* monoclinic Ca$_{6}$Se$_{5}$S (C2/m): r²SCAN+rVV10 energy above hull 5 meV/atom, cohesive energy 4.85 eV/atom, density 3.65 g/cm³
* Na2Mn2TiS6 (C2/m): DFT (r2SCAN) energy above hull 1 meV/atom, cohesive energy 4.06 eV/atom, density 2.99 g/cm³
* triclinic sodium orthotitanate (Na$_{4}$TiO$_{4}$) (P$\bar{1}$): DFT (r2SCAN) energy above hull 0.0 meV/atom, cohesive energy 4.57 eV/atom, density 2.70 g/cm³
* CaV2O4 (P21/m): r²SCAN+U energy above hull 23 meV/atom, density 4.08 g/cm³
* triclinic C$_{24}$H$_{22}$ClNO$_{3}$ (P1): r²SCAN+rVV10 energy above hull 228 meV/atom, cohesive energy 5.04 eV/atom, density 1.42 g/cm³
* monoclinic CaMn$_{2}$O$_{4}$ (P2$_{1}$/m): r²SCAN+U energy above hull 41 meV/atom, density 4.10 g/cm³ [expt.: CaMn2O4 (marokite, Pbcm): density 4.64 g/cm³ (measured specific gravity)]
* monoclinic K$_{3}$Y$_{2}$AcSe$_{6}$ (C2/m): r²SCAN+rVV10 energy above hull 15 meV/atom, cohesive energy 4.68 eV/atom, density 4.54 g/cm³, formation energy with spin-orbit coupling -2.056 eV/atom
* C14H10BrNS (P-1): r²SCAN+rVV10 energy above hull 225 meV/atom, cohesive energy 5.19 eV/atom, density 1.74 g/cm³
* monoclinic TlZnSnCl$_{5}$ (C2/c): r²SCAN+rVV10 energy above hull 54 meV/atom, cohesive energy 3.02 eV/atom, density 3.99 g/cm³, formation energy with spin-orbit coupling -1.230 eV/atom
* triclinic SrCo(PO$_{4}$)$_{2}$ (P$\bar{1}$): r²SCAN+U energy above hull 161 meV/atom, density 3.52 g/cm³
* TmMoO4Cl (C2/m): DFT (r2SCAN) (remark: 4f levels left out) energy above hull 0.0 meV/atom, density 5.20 g/cm³
* triclinic Ag$_{10}$Ge$_{3}$S$_{11}$ (P$\bar{1}$): DFT (r2SCAN) energy above hull 1 meV/atom, cohesive energy 3.30 eV/atom, density 5.43 g/cm³ [expt.: Ag10Ge3S11 (monoclinic, Cc): density 5.434 g/cm³ (calculated from lattice parameters, X-ray)]
* cubic PbUF$_{6}$ (Fm$\bar{3}$m): r²SCAN+U energy above hull 99 meV/atom, density 4.64 g/cm³
* orthorhombic Ni(IO$_{3}$)$_{2}$·2H$_{2}$O (Pbca): r²SCAN+rVV10 energy above hull 0.0 meV/atom, cohesive energy 3.44 eV/atom, density 4.18 g/cm³, formation energy with spin-orbit coupling -0.772 eV/atom [expt.: density 4.01 g/cm³ (β, 298 K, pycnometry in toluene), formation enthalpy -263.9 kcal/mol for Ni(IO3)2(H2O)2 (β, 298 K)]
* SrMg2Bi2 (I4/mmm): r²SCAN+rVV10 energy above hull 95 meV/atom, cohesive energy 2.79 eV/atom, density 6.01 g/cm³, formation energy with spin-orbit coupling -0.630 eV/atom
* hexagonal molybdenum(IV) telluride (MoTe$_{2}$) (P6$_{3}$mc): r²SCAN+rVV10 energy above hull 8 meV/atom, cohesive energy 3.97 eV/atom, density 7.45 g/cm³, formation energy with spin-orbit coupling -0.289 eV/atom [expt.: MoTe2 (P21/m): formation enthalpy -84 kJ/mol (powder, 298.15 K, quoted from O'Hare and Hope); MoTe2 (P63/mmc): cohesive energy 4.05 eV per atom (heats of formation), density 7.7 g/cm³]